{"compound": "AgInF5", "space_group": "Immm", "method": "HSE06 hybrid DFT", "computed bandgap [eV]": 2.67}
{"compound": "cubic NaI(100)/cubic CdSe(110) junction", "method": "r2SCAN+rVV10", "ideal work of separation (W_sep) [J/m²]": 0.19, "shortest interfacial contact distance [angstrom]": 3.08, "interface dipole [eV]": -0.66}
{"compound": "zinc-blende GaAs", "space_group": "F-43m", "system": "defect pair of S replacing As and S replacing As", "method": "r2SCAN meta-GGA", "binding energy Eb (S_As^{•} + S_As^{•} ⇌ (S_As–S_As)^{••}, > 0 is attractive) [eV]": -0.28}
{"compound": "skutterudite RhSb3", "method": "r2SCAN meta-GGA", "reflectance at 450 nm [%]": 57, "reflectance at 550 nm [%]": 56, "reflectance at 633 nm [%]": 56, "reflectance at 650 nm [%]": 55}
{"compound": "Mn3(SeO3)3·H2O", "space_group": "P-1", "method": "r2SCAN+U", "ΔHf [eV per atom]": -1.40}
{"compound": "ZrAuGa(10-12) surface", "space_group": "P-6m2", "method": "r2SCAN meta-GGA", "surface formation energy [J/m²]": 1.59}
{"compound": "GeAs2O4", "space_group": "P21/c", "system": "Ga replacing Ge", "method": "r2SCAN with HSE06 band edges", "emission bandwidth at 300 K for electron capture by a center of charge 0 [eV]": 0.69}
{"compound": "KScF4", "space_group": "C2/m", "method": "r2SCAN meta-GGA", "atomic volume [Å³/atom]": 16.7, "experiment": "volume = 16.71 Å³/atom (293 K, diffraction)"}
{"compound": "Y4Bi3", "space_group": "I-43d", "system": "neutral Y-on-Bi antisite, 28-atom cell", "method": "HSE06 hybrid DFT", "mean density of states in a window of roughly ±0.4 eV centred on EF [states/eV per atom]": 0.789}
{"compound": "CdSO4", "space_group": "Cmcm", "system": "at 300 kelvin", "method": "r2SCAN meta-GGA", "third-order force as a percentage of the second-order force for classical thermal displacements": 12}
{"compound": "Y4PdGa12(110) surface", "space_group": "Im-3m", "system": "top layer a half-occupied layer of Ga, then 2 Ga and Y2Ga2", "method": "r2SCAN meta-GGA", "work function Φ [eV]": 4.19}
{"compound": "Ca3Pd4Bi8", "space_group": "Pbam", "method": "r2SCAN+rVV10", "imaginary part of the interband dielectric function at 3 eV": 10, "imaginary part of the interband dielectric function at 5 eV": 7.9}
{"compound": "SrMg2Y", "space_group": "Fm-3m", "method": "HSE06 hybrid DFT", "lowest optical phonon frequency at Γ (imaginary shown as negative) [cm^-1]": 118.5}
{"compound": "Ba6AgSb2I3", "space_group": "C2/m", "method": "HSE06 hybrid DFT", "computed bandgap [eV]": 0.00}
{"compound": "Zr2PtIn", "space_group": "P4/mmm", "method": "r2SCAN meta-GGA", "mean net atomic charge of Zr from Bader analysis [e]": 1.26, "mean net atomic charge of Pt from Bader analysis [e]": -1.64, "mean net atomic charge of In from Bader analysis [e]": -0.88}
{"compound": "Zn2MnWN4", "space_group": "I-42m", "method": "r2SCAN and HSE06", "remark": "signs depend on the cell's orientation", "piezoelectric strain constant d14 [pC/N]": -2.8, "piezoelectric strain constant d36 [pC/N]": -6.4}
{"compound": "SrSnOTe", "space_group": "Pnma", "system": "at 600 kelvin", "method": "r2SCAN+rVV10", "median heat-carrier MFP [nm]": 6.1, "median vg of heat-carrying phonons [km s⁻¹]": 1.9, "median phonon lifetime (heat-carrying modes) [ps]": 3.2}
{"compound": "F-43m GaP(110) on Pm-3m Ca3BiN(110)", "method": "r2SCAN+rVV10 with HSE06 band edges", "valence band step from Ca3BiN to GaP [eV]": -1.94, "conduction band step from Ca3BiN to GaP [eV]": -0.44}
{"compound": "LaYCN2O2", "space_group": "P3m1", "system": "at 20 gigapascals", "method": "vdW-DF-cx", "lowest optical phonon frequency at Γ (imaginary shown as negative) [cm^-1]": 93.94}
{"compound": "Ag2HgSiS3Te", "space_group": "Cm", "method": "MACE-MPA-0 (machine-learned potential)", "lowest optical phonon frequency at Γ (imaginary shown as negative) [cm^-1]": 11.81}
{"compound": "GaGeSe", "space_group": "R-3m", "method": "r2SCAN+rVV10", "Ga RMS displacement per axis at 0 K [angstrom]": 0.045, "Ge RMS displacement per axis at 0 K [angstrom]": 0.043, "Se RMS displacement per axis at 0 K [angstrom]": 0.044}
{"compound": "Ir5Al4Ge", "space_group": "P4/mmm", "system": "uniaxial strain ε = +2% along [110]", "method": "MACE-MPA-0 (machine-learned potential)", "remark": "without LO-TO splitting", "top zone-centre optical mode [cm^-1]": 390}
{"compound": "Cs2S3", "space_group": "Cmc21", "method": "r2SCAN+rVV10 and r2SCAN", "C44 [GPa]": 6.7, "C55 [GPa]": 9.8, "C66 [GPa]": 11.9}
{"compound": "YGaSi2", "space_group": "P4/mmm", "method": "MACE-MPA-0 (machine-learned potential)", "Voigt–Reuss–Hill shear modulus [GPa]": 31.75, "E_Hill [GPa]": 84.81, "elastic stiffness constant C11 [GPa]": 109.0, "elastic stiffness constant C12 [GPa]": 63.80, "elastic stiffness constant C13 [GPa]": 72.92, "elastic stiffness constant C33 [GPa]": 148.7}
{"compound": "Re3As7", "space_group": "Im-3m", "method": "r2SCAN meta-GGA", "frequency of the highest phonon mode [cm^-1]": 273, "arithmetic mean of the phonon frequencies [cm^-1]": 179, "Debye temperature ΘD based on the mean phonon frequency ⟨ω⟩ [K]": 343, "largest phonon band gap [cm^-1]": 0, "zero-point vibrational energy [meV atom⁻¹]": 33.3, "specific isochoric heat capacity cv at T = 298 K [J/g·K]": 0.215}
{"compound": "C4Te6", "space_group": "P21/c", "method": "GW (G0W0@HSE06)", "computed bandgap [eV]": 1.21}
{"compound": "KCe(CO3)(PO4)", "space_group": "P21", "method": "r2SCAN meta-GGA", "splitting of the top two valence bands [eV]": 0.00}
{"compound": "Sc2MgPd4Al", "space_group": "P4/mmm", "method": "r2SCAN meta-GGA", "shear modulus G [GPa]": 39.3, "E-modulus [GPa]": 107, "Poisson ratio": 0.36, "theoretical density [g/cm3]": 7.18, "inverse volume compressibility [GPa]": 125, "Ranganathan–Ostoja-Starzewski anisotropy index": 0.68}
{"compound": "K2GeAs2", "space_group": "Ibam", "system": "interstitial Ge, in the growth environment that most promotes this defect", "method": "r2SCAN+rVV10 with HSE06 band edges", "formation energy (EF = Eg/2) [eV]": 1.70}
{"compound": "KAlSe2", "space_group": "I4/mcm", "system": "(001)-plane biaxial strain: +2.4%, cell clamped out of plane", "method": "B3LYP", "computed bandgap [eV]": 4.19}
{"compound": "AgMg2WO6", "space_group": "P21/c", "method": "r2SCAN meta-GGA", "electron DOS mass mde [m0]": 6.6, "conduction band effective density of states Nc at 300 K [per cm³]": 4.3e+20, "energy separation to the next conduction band of the same spin [eV]": 0.00, "effective mass of holes [m0]": 6.5, "hole density-of-states effective mass [m0]": 13, "effective density of states in the valence band at 300 K [per cm³]": 1.2e+21}
{"compound": "C7H3F2P", "space_group": "P21/m", "method": "r2SCAN+D4", "remark": "doubtful", "hole effective mass mh* harmonically averaged over directions [m0]": 4.701}